When YZr<sub>3</sub>Ir<sub>2</sub> [No. 227] is calculated with r2SCAN meta-GGA, the theoretical density is 9.59 g/cc, the energy above the convex hull of competing phases is 178 meV atom⁻¹, the atomisation energy per atom is 6.52 eV atom⁻¹ and the DOS at E<sub>F</sub> is 1.05 per eV per atom.
When Ba<sub>2</sub>MgAg<sub>4</sub>Zn<sub>3</sub> [No. 115] is calculated with r2SCAN meta-GGA, the formation enthalpy is -0.19 eV atom⁻¹.
We ran HSE06 hybrid DFT on a H interstitial defect in AgGa<sub>2</sub>AsSe<sub>2</sub> [No. 119] and found that its E(1+/0) - E<sub>VBM</sub> is 0.90 eV and its donor ionization energy (1+/0) is 0.01 eV.
We ran r2SCAN meta-GGA on BaFe<sub>2</sub>S<sub>3</sub> [No. 6] and found that its T<sub>ord</sub> (mean field) is 1330 K, its θ<sub>CW</sub> is -14 K, its magnon band width is 306 meV and its maximum magnon velocity v<sub>max</sub> is 44 km/s. Measurements on BaFe2S3 (Cmcm) find a highest magnon energy of 210.7 meV (at 5 K, by inelastic neutron scattering, on a powder).
When ZnSnSbP [No. 24] (at 600 K) is calculated with r2SCAN+rVV10, the a-axis κ<sub>ph</sub> within one 100 nm crystallite is 3.3 W/m-K, the b-axis κ<sub>ph</sub> within one 100 nm crystallite is 3.6 W/m-K and the c-axis lattice thermal conductivity of a single 100 nm grain is 2.5 W/m-K.
We ran DFT (PBEsol) on Ti<sub>4</sub>Si<sub>2</sub>CN [No. 164] and found that its average volume per atom is 12.3 Å3/atom.
We ran r2SCAN with HSE06 band edges on a N vacancy in orthorhombic Ta<sub>3</sub>N<sub>5</sub> (site 8f at 0 0.05 0.12) (remark: further charges may be stable) and found that its zero-phonon transition energy for hole capture by the q = +1 defect is 1.82 eV, its d<sub>FC</sub> (hole capture, initial charge state +1) is 0.50 eV, its mean phonon energy E<sub>ph</sub> for capture of a hole by the +1 charge state is 49 meV, its Huang–Rhys factor (lower bound) for hole capture in the +1 charge state is 10.3, its classical energy barrier for hole capture by multiphonon emission at charge +1 is 0.87 eV and its PL peak position for radiative hole capture by the +1 charge state is 1.32 eV.
We ran r2SCAN+U on Ba<sub>2</sub>AlCr<sub>2</sub>F<sub>11</sub> [No. 145] and found that its d<sub>NN</sub>(Al–F) is 1.78 angstrom, its d<sub>NN</sub>(Cr–F) is 1.95 angstrom and its d<sub>NN</sub>(Ba–F) is 2.67 angstrom.
We ran r2SCAN+rVV10 shifted to the HSE06 gap on C7H11ClN2O2S [P-1] and found that its direct optical absorption onset E<sub>onset</sub> at 1 μm⁻¹ is 4.34 eV, its calculated absorption edge offset above E<sub>g</sub> is 0.03 eV, its direct optical absorption onset E<sub>onset</sub> at 10 μm⁻¹ is 4.39 eV, its α<sub>direct</sub> at λ = 589 nm is 0.00 per μm and its photovoltaic efficiency limit of a 0.5 μm film from direct optical transitions is 0.0 %.
When Y2WMoC3 [Cm] is calculated with r2SCAN meta-GGA, the density of states at the Fermi level is 0.38 per eV per atom.
When the Rb 3d core level of RbTmO2 [R-3m] (reference: rubidium, in space group 229) is calculated with r2SCAN meta-GGA, the core-level-to-VBM binding energy difference is 109.30 eV, the XPS binding energy shift is -2.70 eV, the initial-state shift is -3.74 eV and the final-state screening contribution to the chemical shift is 1.04 eV.
We ran r2SCAN meta-GGA on RbY(SeO<sub>3</sub>)<sub>2</sub> [No. 62] and found that its ΔE(VB1–VB2) is 0.08 eV.
When In3Sn [I4/mmm] is calculated with r2SCAN meta-GGA, the width of the energy range where the principal components of Re ε differ in sign is 0.00 eV and the absorptive part ε<sub>2</sub> of the interband dielectric function averaged from 800 to 2500 nm is 44.
We ran r2SCAN+U on MgCoF6 [R-3] (at 600 K) and found that its median mean free path Λ of thermal energy carriers is 14 nm, its median phonon group velocity (heat-carrying modes) is 3.3 km/s and its median heat-carrier lifetime is 3.6 ps.
When V<sub>2</sub>O<sub>5</sub> [No. 55] is calculated with r2SCAN meta-GGA, the V<sub>zz</sub> at the V nucleus is 5.66 ×10²¹ V/m², the EFG asymmetry parameter η at the V site is 0.50, the V quadrupolar coupling constant C<sub>Q</sub> (absolute value) is 7.12 MHz and the V NQR frequency ν<sub>NQR</sub> (highest line) is 1.49 MHz. Measurements on V2O5 (Pmmn) find a field gradient asymmetry of 0.04 (for V, by nuclear magnetic resonance, on a single crystal) and a quadrupole coupling of 0.805 MHz (for V, for ⁵¹V, by nuclear magnetic resonance, on a single crystal).
When Rh4Cu2B3 [Amm2] is calculated with r2SCAN meta-GGA, the ε<sub>2</sub>^inter(3 eV) is 13 and the ε<sub>2</sub>^inter(5 eV) is 9.1.
We ran r2SCAN meta-GGA on La<sub>2</sub>Au<sub>4</sub>InAl<sub>3</sub> [No. 115] and found that its ρλ along the worst axis is 22.0 ×10⁻¹⁶ Ω m².
We ran r2SCAN meta-GGA on a random alloy of Lu<sub>2</sub>Ru<sub>0.75</sub>Sn<sub>1.25</sub>O<sub>7</sub> [No. 227] and found that its average volume per atom is 12.1 Å3/atom.
When Lu<sub>2</sub>MgGe<sub>2</sub> [No. 127] is calculated with r2SCAN meta-GGA, the volume-normalised absorption cross-section of a small spherical particle in water over 400–700 nm is 11 μm²/μm³ and the volume-normalised absorption cross-section of a small spherical particle in water over 700–1350 nm is 5.2 μm²/μm³.
We ran r2SCAN meta-GGA on Mg3PtBi [P21/m] and found that its L* (CIELAB colour) is 79, its a* is -2, its colour coordinate b* is -2 and its C* (CIELAB color) is 3.
We ran HSE06 hybrid DFT on substitutional Bi on the Sn site in a sheet of Sn<sub>2</sub>GeS<sub>2</sub>Se<sub>4</sub> (7.14% Bi) and found that its ionization energy is 6.43 eV.
We ran Boltzmann equation in r2SCAN on LiAlO<sub>2</sub> [No. 92] and found that its relative coherence contribution to the lattice thermal conductivity at 300 K (BTE, r2SCAN) is 2.78 %, its κ<sub>ph</sub> anisotropy ratio (max/min, 300 K, r2SCAN-BTE) is 1.26, its κ<sub>lat</sub> along the lowest-conductivity axis (T = 300 K, BTE, r²SCAN) is 16.97 W/m-K, its mean phonon Γ/ω at 300 K (r2SCAN BTE) is 1.21 %, its lattice thermal conductivity (κ<sub>xx</sub> + κ<sub>yy</sub> + κ<sub>zz</sub>)/3 at 300 K (r2SCAN, BTE) is 18.42 W/m-K and its r²SCAN κ<sub>l</sub>,avg at T = 300 K and grain size d = 20 nm is 6 W/m-K. Experimentally, it has a thermal conductivity of 13.5 W/(m K) (300 K, experimental value quoted from Ortiz et al.).
When K<sub>4</sub>Te<sub>3</sub>Se [No. 6] is calculated with PET-OMat-S (machine-learned potential), the lowest zone-center optical phonon frequency (negative if imaginary) is 26.62 cm^-1.
We ran HSE06 hybrid DFT on In<sub>4</sub>S<sub>5</sub>Te [No. 12] and found that its calculated energy band gap is 0.22 eV.